{"compound": "Ag₂Au₅Ga", "space_group": "Pbam", "method": "r2SCAN", "E_hull [meV atom⁻¹]": 28, "E_coh [eV per atom]": 3.29, "total DOS at the Fermi energy [per eV per atom]": 0.28, "bare electronic specific heat coefficient γ [mJ/(mol K²)]": 5.20, "ρ_calc [g/cm3]": 15.25, "formation enthalpy with spin-orbit coupling [eV per atom]": -0.075}
{"compound": "NbRhP2", "space_group": "Pnma", "method": "r2SCAN", "E_hull [meV atom⁻¹]": 37, "E_coh [eV per atom]": 5.57, "total DOS at the Fermi energy [per eV per atom]": 0.37, "bare electronic specific heat coefficient γ [mJ/(mol K²)]": 3.44, "ρ_calc [g/cm3]": 7.31}
{"compound": "Ti₁₃Nb₃", "space_group": "Amm2", "method": "r2SCAN", "E_hull [meV atom⁻¹]": 65, "E_coh [eV per atom]": 4.95, "total DOS at the Fermi energy [per eV per atom]": 1.20, "bare electronic specific heat coefficient γ [mJ/(mol K²)]": 45.4, "ρ_calc [g/cm3]": 5.29}
{"compound": "Ti₄Pt₂O", "space_group": "Fd3̄m", "method": "r2SCAN", "E_hull [meV atom⁻¹]": 0.0, "E_coh [eV per atom]": 6.18, "total DOS at the Fermi energy [per eV per atom]": 0.76, "bare electronic specific heat coefficient γ [mJ/(mol K²)]": 12.60, "ρ_calc [g/cm3]": 9.94, "formation enthalpy with spin-orbit coupling [eV per atom]": -1.475}
{"compound": "La₄CuSi₃", "space_group": "Pmm2", "method": "r2SCAN", "E_hull [meV atom⁻¹]": 61, "E_coh [eV per atom]": 4.84, "total DOS at the Fermi energy [per eV per atom]": 0.63, "bare electronic specific heat coefficient γ [mJ/(mol K²)]": 11.84, "ρ_calc [g/cm3]": 5.61}
{"compound": "ZrTi₃C₂Se₂", "space_group": "P3m1", "method": "r2SCAN", "E_hull [meV atom⁻¹]": 22, "E_coh [eV per atom]": 6.24, "total DOS at the Fermi energy [per eV per atom]": 0.23, "bare electronic specific heat coefficient γ [mJ/(mol K²)]": 4.32, "ρ_calc [g/cm3]": 6.09}
{"compound": "BaAu₁₀Sn", "space_group": "Pmmm", "method": "r2SCAN", "E_hull [meV atom⁻¹]": 58, "E_coh [eV per atom]": 3.50, "total DOS at the Fermi energy [per eV per atom]": 0.35, "bare electronic specific heat coefficient γ [mJ/(mol K²)]": 10.1, "ρ_calc [g/cm3]": 14.37, "formation enthalpy with spin-orbit coupling [eV per atom]": -0.209}
{"compound": "Zr3Ti2Rh3", "space_group": "Immm", "method": "r2SCAN", "E_hull [meV atom⁻¹]": 94, "E_coh [eV per atom]": 5.97, "total DOS at the Fermi energy [per eV per atom]": 0.78, "bare electronic specific heat coefficient γ [mJ/(mol K²)]": 14.72, "ρ_calc [g/cm3]": 8.05}
{"compound": "Y3AuSn3", "space_group": "C2/m", "method": "r2SCAN", "E_hull [meV atom⁻¹]": 66, "E_coh [eV per atom]": 4.49, "total DOS at the Fermi energy [per eV per atom]": 0.44, "bare electronic specific heat coefficient γ [mJ/(mol K²)]": 7.28, "ρ_calc [g/cm3]": 7.57, "formation enthalpy with spin-orbit coupling [eV per atom]": -0.843}
{"compound": "MnRh3Ir12", "space_group": "P4/mmm", "method": "r2SCAN", "E_hull [meV atom⁻¹]": 22, "E_coh [eV per atom]": 6.63, "total DOS at the Fermi energy [per eV per atom]": 0.90, "bare electronic specific heat coefficient γ [mJ/(mol K²)]": 33.8, "ρ_calc [g/cm3]": 19.74, "formation enthalpy with spin-orbit coupling [eV per atom]": -0.072}
{"compound": "MgNi₂Cu", "space_group": "I4/mmm", "method": "r2SCAN", "E_hull [meV atom⁻¹]": 122, "E_coh [eV per atom]": 3.73, "total DOS at the Fermi energy [per eV per atom]": 0.56, "bare electronic specific heat coefficient γ [mJ/(mol K²)]": 5.32, "ρ_calc [g/cm3]": 7.08}
{"compound": "MnRuGe₄", "space_group": "I4/mcm", "method": "r2SCAN", "E_hull [meV atom⁻¹]": 59, "E_coh [eV per atom]": 4.30, "total DOS at the Fermi energy [per eV per atom]": 0.09, "bare electronic specific heat coefficient γ [mJ/(mol K²)]": 1.20, "ρ_calc [g/cm3]": 7.67}
{"compound": "YNi₂Ge₂", "space_group": "I4/mmm", "method": "r2SCAN", "E_hull [meV atom⁻¹]": 0.0, "E_coh [eV per atom]": 4.95, "total DOS at the Fermi energy [per eV per atom]": 0.61, "bare electronic specific heat coefficient γ [mJ/(mol K²)]": 7.15, "ρ_calc [g/cm3]": 7.34}
{"compound": "EuCo₂P₂", "space_group": "I4/mmm", "method": "r2SCAN", "E_hull [meV atom⁻¹]": 0.0, "E_coh [eV per atom]": 4.59, "total DOS at the Fermi energy [per eV per atom]": 0.63, "bare electronic specific heat coefficient γ [mJ/(mol K²)]": 7.45, "ρ_calc [g/cm3]": 7.15, "lab value": "Sommerfeld coefficient = 23.7 mJ/(mol K²) (from 1.8 to 5 K, by relaxation calorimetry, on a single crystal)"}
{"compound": "Y₂Sc₂Ge₂O", "space_group": "I4/mmm", "method": "r2SCAN", "E_hull [meV atom⁻¹]": 0.0, "E_coh [eV per atom]": 5.49, "total DOS at the Fermi energy [per eV per atom]": 0.35, "bare electronic specific heat coefficient γ [mJ/(mol K²)]": 5.81, "ρ_calc [g/cm3]": 5.13}
{"compound": "La₂RuCu₃Ga₄", "space_group": "P4̄m2", "method": "r2SCAN", "E_hull [meV atom⁻¹]": 27, "E_coh [eV per atom]": 4.20, "total DOS at the Fermi energy [per eV per atom]": 0.51, "bare electronic specific heat coefficient γ [mJ/(mol K²)]": 12.0, "ρ_calc [g/cm3]": 7.68}